DFT results

Calculations on Tm on Cd's site in CdGeAsP [Cc] with DFT-HSE06 (remark: further charges may be stable; 4f levels left out) yield a transition level ε(+1/0) measured from the VBM of 1.03 eV and a transition level ε(+1/0) measured down from the CBM of 0.00 eV.
Calculations on Ta$_5$Si$_3$B [P6$_3$/mcm] with DFT-r2SCAN yield a DOS(E$_F$) of 0.39 per eV per atom.
Calculations on Ti4InC2Bi [P-6m2] with DFT-r2SCAN yield an absorptive part of the interband relative permittivity at 0.5 eV of 64, an absorptive part of the interband relative permittivity at 0.75 eV of 41, an absorptive part of the interband relative permittivity at 1 eV of 33, an absorptive part of the interband relative permittivity at 1.25 eV of 24, an absorptive part of the interband relative permittivity at 1.5 eV of 24 and an absorptive part of the interband relative permittivity at 2 eV of 18.
Calculations on a film of RbI (100) [Fm$\bar{3}$m] on Li$_3$P (0001) [P6$_3$/mmc] with r2SCAN+rVV10 with HSE06 band edges yield a VBO (RbI − Li$_3$P) of -2.77 eV and a CBO (RbI − Li$_3$P) of 0.552 eV.
With DFT-r2SCAN, we obtain for CuNi$_2$Sc$_2$ [Immm] an unsigned quadrupole coupling constant (QCC) of Ni of 25.6 MHz, a highest pure quadrupole resonance frequency of nickel of 12.9 MHz, an EFG V$_{zz}$ (Cu) of 5.73 ×10²¹ V/m², a copper electric field gradient (EFG) asymmetry parameter of 0.56, an unsigned quadrupole coupling constant (QCC) of Cu of 30.5 MHz and a highest pure quadrupole resonance frequency of copper of 16.0 MHz.
Calculations on Sn$_3$CuPd$_4$Ba$_2$ [P$\bar{4}$m2] with HISS yield an electronic density of states near the Fermi level (within about 0.4 eV) of 0.454 states/eV per atom.
With rev-vdW-DF2, we obtain for La2ScPt4Al3 [P-4m2] an electronic density of states near the Fermi level (within about 0.4 eV) of 0.727 states/eV per atom.
With rev-vdW-DF2, we obtain for 3R-tungsten disulphide (+4.5% shear strain between [1-100] and [11-20]) (remark: without LO-TO splitting) a highest-frequency Γ mode without LO–TO splitting of 426 cm-1. Experimentally, WS2 (P63/mmc) has a highest zone-centre phonon of 438 cm⁻¹ (at 300 K, by infrared reflectance, on a pressed pellet).